Laboratory data

formula & method & volume of the conventional unit cell \\
\hline
K3BeF5 (P4/ncc, 36 atoms per cell, diffraction) & experiment & 553.5 Å³, or 15.38 Å³ per atom \\
TiFe2O5 (Cmcm, Z = 4, diffraction) & experiment & 364.7 Å³, or 11.40 Å³ per atom \\
H8PtC2N2Cl2 (P-1, Z = 2, 294 K, diffraction) & experiment & 316 Å³, or 10.53 Å³ per atom \\
CrS (P63/mmc, 4 atoms per cell, diffraction) & experiment & 59.24 Å³, or 14.81 Å³ per atom \\
Cs2TeI6 (cubic, Fm-3m, 36 atoms per cell) & experiment & 1610 Å³, or 44.72 Å³ per atom \\
Co3S4 (spinel, Fd-3m, Z = 8) & experiment & 820 Å³, or 14.64 Å³ per atom \\
Ag2Bi2S3Cl2 (P-1, Z = 4, diffraction) & experiment & 853.6 Å³, or 23.71 Å³ per atom \\
Li2MgPb (Fm-3m, Z = 4, diffraction) & experiment & 311.8 Å³, or 19.49 Å³ per atom \\
Li2B2Se5 (C2/c, Z = 4, diffraction) & experiment & 657.1 Å³, or 18.25 Å³ per atom \\
CsEr6CI12 (R-3, hexagonal axes, 60 atoms per cell, diffraction) & experiment & 2210 Å³, or 36.84 Å³ per atom \\
BAsO4 (H0_7, I-4, 12 atoms per cell) & experiment & 135.9 Å³, or 11.33 Å³ per atom \\
FePO4 (Pbca, Z = 8, 295 K, diffraction) & experiment & 752.3 Å³, or 15.67 Å³ per atom \\
BaAg2As2 (I4/mmm, 10 atoms per cell, 295 K, diffraction) & experiment & 230.2 Å³, or 23.02 Å³ per atom \\
PrSF (P4/nmm, Z = 2, single crystal, 293 K, single-crystal X-ray diffraction) & experiment & 108.8 Å³, or 18.13 Å³ per atom \\
Eu2MnSi2O7 (P-421m, 24 atoms per cell, 295 K, powder XRD) & experiment & 342 Å³, or 14.25 Å³ per atom \\
RbBr (rocksalt, Fm-3m, Z = 4) & experiment & 319.5 Å³, or 39.93 Å³ per atom \\